Calculated properties

[r2SCAN+U] Sr8V6O19 [C2]: bulk elastic modulus = 141 GPa
[DFT-r2SCAN] Mg14ZnAl intermetallic [P-6m2, No. 187]: bulk elastic modulus = 43 GPa
[DFT-PBEsol] Li4MgPd4Cu intermetallic [Cmmm, No. 65]: bulk elastic modulus = 56 GPa
[r2SCAN+rVV10] rubidium calcium thorium selenide (Rb2CaThSe4) [P2/m, No. 10]: bulk elastic modulus = 37 GPa
[DFT-r2SCAN] Cu2MnAl Heusler alloy [Fm-3m]: bulk elastic modulus = 131 GPa [expt.: bulk modulus 109.9 GPa (300 K, from the elastic constants measured by Michelutti et al.)]
[DFT-r2SCAN] BaGaSnH [P3m1]: bulk elastic modulus = 42 GPa
[DFT-r2SCAN] K2B4O5(OH)4 [Pbcn]: bulk elastic modulus = 32 GPa
[DFT-r2SCAN] zirconium aluminum nitride (Zr2AlN) [P6_3/mmc, No. 194]: bulk elastic modulus = 151 GPa
[DFT-r2SCAN] plumbic oxide [I4/m, No. 87]: bulk elastic modulus = 74 GPa [expt.: PbO2 (P42/mnm): bulk modulus 170 GPa]
[r2SCAN+U+rVV10] Cu5O2(PO4)2 [P-1, No. 2]: bulk elastic modulus = 96 GPa
[DFT-r2SCAN] barium dysprosium oxide (BaDy2O4) [Pnma, No. 62]: bulk elastic modulus = 127 GPa
[DFT-r2SCAN] ZnBe2Si3N6 [Pm, No. 6]: bulk elastic modulus = 230 GPa
[r2SCAN+rVV10] tantalum molybdenum sulfide (TaMoS4) [Pm, No. 6]: bulk elastic modulus = 56 GPa
[DFT-r2SCAN] LuMoO4Br [P-1]: bulk elastic modulus = 62 GPa
[DFT-r2SCAN] YMg4Cu intermetallic [Cmmm, No. 65]: bulk elastic modulus = 50 GPa
[DFT-r2SCAN] Ga2Se2S [Cc, No. 9]: bulk elastic modulus = 34 GPa
[DFT-r2SCAN] Ti2Ni2IrCuAl2 [P-4m2, No. 115]: bulk elastic modulus = 185 GPa
[DFT-r2SCAN] MnCo5 [Cmmm]: bulk elastic modulus = 188 GPa
[DFT-r2SCAN] Y5MgAg6 intermetallic [Immm, No. 71]: bulk elastic modulus = 68 GPa
[DFT-r2SCAN] BaMnRhAs2 [I-4m2]: bulk elastic modulus = 65 GPa
[DFT-r2SCAN] lanthanum platinum aluminum silicide (LaPt2AlSi) [P4/nmm, No. 129]: bulk elastic modulus = 141 GPa
[DFT-r2SCAN] Ca4TiSn3Si4O20 [P-1, No. 2]: bulk elastic modulus = 127 GPa
[DFT-r2SCAN] Y2Cu4AgGa3 intermetallic [P-4m2, No. 115]: bulk elastic modulus = 102 GPa
[DFT-r2SCAN] scandium zirconium telluride (Sc2ZrTe4) [C2/m, No. 12]: bulk elastic modulus = 52 GPa
[DFT-r2SCAN] DyBe13 [Fm-3c]: bulk elastic modulus = 115 GPa
[r2SCAN+U] yttrium barium cuprate [Pmmm, No. 47]: bulk elastic modulus = 122 GPa [expt.: bulk modulus 70.8 GPa (295 K, bulk YBCO with microcracks)]
[DFT-r2SCAN] V3GeC [Cmcm, No. 63]: bulk elastic modulus = 212 GPa
[DFT-r2SCAN] lanthanum palladium gallium oxide (La2Pd5GaO2) [I4/mmm, No. 139]: bulk elastic modulus = 99 GPa
[r2SCAN+rVV10] Y3PTe3 [P2_1/m, No. 11]: bulk elastic modulus = 47 GPa
[PET-MAD-S 1.6 (machine-learned potential)] TaAsSe [Immm, No. 71]: bulk elastic modulus = 101 GPa
[DFT-r2SCAN] Zr3CoNiPtAl3 [P-6, No. 174]: bulk elastic modulus = 152 GPa
[DFT-r2SCAN] strontium gallium antimonide (Sr5Ga2Sb) [I4/mcm, No. 140]: bulk elastic modulus = 29 GPa